Calculated properties

[Boltzmann equation in r²SCAN+rVV10] Cr2SiO4 (chromous orthosilicate) (space group Fddd): mean relative phonon linewidth at 300 K (dispersion-corrected r2SCAN) = 1.2 %
[HSE06] HgZn2Te3 (space group Imm2): unit cell dimension a = 4.437 Å, b = 13.31 Å, unit-cell edge length c = 6.291 Å, crystallographic density Dx = 6.386 g/cm^3, average distance from each atom to its closest neighbor = 2.688 Å, shortest nearest-neighbor distance = 2.659 Å
[r²SCAN+U] Ca6MnO8 (space group Fm-3m): n(Mn 3d) per atom summed over filled states = 4.8, centroid of the occupied Mn 3d PDOS (E_VBM = 0) = -3.12 eV, n(O 2p) per atom summed over filled states = 5.3, centroid of the occupied O 2p PDOS (E_VBM = 0) = -1.34 eV
[HSE06] CsW2(NO2)F14 (space group Pa-3): theoretical minimum vertical gap between the valence and conduction bands = 5.71 eV
[PBEsol + SOC] HfZnGaAl (space group Pmmm): ρ (I ∥ a) at 300 K = 6.9 μΩ cm, 300 K resistivity in the b direction = 7.9 μΩ cm, resistivity parallel to c at 300 K = 7.5 μΩ cm
[r²SCAN] Rb2Li2PdO4 (space group C2/m): heat of formation = -1.38 eV/atom
[r²SCAN] La2AgAl7 (space group P4mm): average partial charge on lanthanum by Bader partitioning = 1.38 e, average partial charge on silver by Bader partitioning = -2.15 e, average partial charge on aluminum by Bader partitioning = -0.09 e
[rMS-RPBEl] Pd2In3 (space group P-3m1): heat of formation = -0.51 eV/atom; vs lab value: formation enthalpy -276.2 kJ/mol (powder, 320 K, liquid-tin solution calorimetry)
[r²SCAN] Y5ScIn4 (space group P4/mmm): average Bader volume of Y = 20.0 Å3, average Bader volume of Sc = 29.0 Å3, average Bader volume of In = 35.4 Å3
[r²SCAN] Ac2Hg3O6 (space group C2/m): theoretical direct gap Eg,dir with spin-orbit coupling included = 2.82 eV
[r²SCAN+rVV10] CH6N8O5 (space group P21/m): me*[010] = 18 m_0, me* along a = 18 m_0
[r²SCAN+rVV10 shifted to the HSE06 gap] CS2 (carbon bisulfide) (space group Cmce): direct absorption edge (α = 1 μm⁻¹) = 3.92 eV, theoretical energy difference ΔE (absorption onset minus band gap) = 0.07 eV, direct absorption edge (α = 10 μm⁻¹) = 4.05 eV, 589 nm absorption coefficient due to k-conserving transitions = 0.00 per μm, ideal solar conversion efficiency of a 0.5 micron thick PV cell without phonon-assisted absorption = 0.1 %
[r²SCAN] Zr3Ru4In (space group R-3m): interband imaginary permittivity ε″ at 0.5 eV = 32, interband imaginary permittivity ε″ at 0.75 eV = 17, interband imaginary permittivity ε″ at 1 eV = 19, interband imaginary permittivity ε″ at 1.25 eV = 25, interband imaginary permittivity ε″ at 1.5 eV = 28, interband imaginary permittivity ε″ at 2 eV = 20
[r²SCAN] Cu3NbSeS3 (space group R3m): dimensionless Fröhlich coupling strength for electrons = 0.137, polaron binding energy for electrons = 6.4 meV, conduction-band polaron mass = 1.2 m_0, Fröhlich electron-phonon coupling parameter for holes = 0.115, stabilisation energy of the hole polaron = 5.4 meV, polaron effective mass mp* (holes) = 0.89 m_0
[r²SCAN with HSE06 band edges] Ba2LaSbO6 (space group R-3), O vacancy, growth conditions giving the lowest defect formation energy (remark: further charges may be stable): formation energy E_f of the defect with charge +2 for a Fermi level at the top of the valence band = -4.36 eV, formation energy E_f of the defect with charge +1 for a Fermi level at the top of the valence band = -1.38 eV, formation energy E_f of the defect with charge 0 for a Fermi level at the top of the valence band = 1.49 eV
[r²SCAN] ZrPtGe (space group Pnma), dilute B substituting for Ge (remark: with a chemical potential of -0.78 eV for the replaced atom): solution energy E_sol (elemental solute reference) = 0.21 eV